antifluorite Mg2Ge (Fm-3m); r2SCAN meta-GGA; highest longitudinal-optic (LO) polar mode frequency: 270 cm^-1
TlGeF5 (C2/c); r²SCAN with spin–orbit coupling; spin splitting ΔE_VB: 0.00 meV; valence-band spin-splitting coefficient α: 0.00 eV Å; SOC-induced conduction-band spin splitting: 0.00 meV; spin-splitting coefficient α for conduction electrons: 0.00 eV Å
antimony(0001)–molybdenum ditelluride monolayer interface; r²SCAN+rVV10; unrelaxed work of separation W_sep: 0.263 J/m2; vertical distance between the monolayer and the surface: 3.651 Å; contact work function: 4.137 eV; vacuum level change (sheet-covered minus bare surface): -0.088 eV
PbSb2O6 (P-31m, No. 162), at 5 GPa; r2SCAN meta-GGA; cell volume per atom: 14.0 Å^3/atom; vs experiment: PbSb2O6 (P-31m) at ambient pressure: volume 14.49 Å³/atom (diffraction)
BaAuGa11 (C2/m, No. 12); r2SCAN meta-GGA; ħω_p (intraband, unscreened): 5.81 eV; smallest principal value of unscreened ħω_p: 5.26 eV; ħω of the lowest plasmon: 12.75 eV; plasmonic quality factor −ε_1/ε_2 at 633 nm: 0.96; total solar absorptance of an opaque surface: 20 %; visible light transmittance of a 10 nm film: 10 %
V6NiGa (Pm-3, No. 200); r2SCAN meta-GGA; real part of the dielectric constant at a wavelength of 633 nm: -12; Im(ε) at 633 nm: 32
W6PCl17 (C2, No. 5), at 300 K; r²SCAN+U+rVV10; heat-carrier mean free path (median): 28 nm; median heat-carrier speed: 1.3 km s⁻¹; median phonon lifetime (heat-carrying modes): 19 ps
TiGe7O16 (Fmmm, No. 69), temperature: 300; Boltzmann equation in PET-MAD, on a structure that the potential relaxed and DFT didn't; 4-phonon scattering normalised by total scattering for heat-transporting modes at 300 K (phonon Boltzmann equation, MLFF): 3.0 %; Λ_50 at 300 K (phonon BTE, MLIP): 68.8 nm; a-axis lattice thermal conductivity at 300 K (BTE, machine-learned potential): 24.84 W/(m K); phononic thermal conductivity κ_ph parallel to the crystallographic b axis at 300 K from the BTE with a machine learning potential (MLP): 24.06 W/(m K); lattice thermal conductivity along [001] at 300 K obtained by solving the BTE with MLIP force constants: 36.76 W/(m K)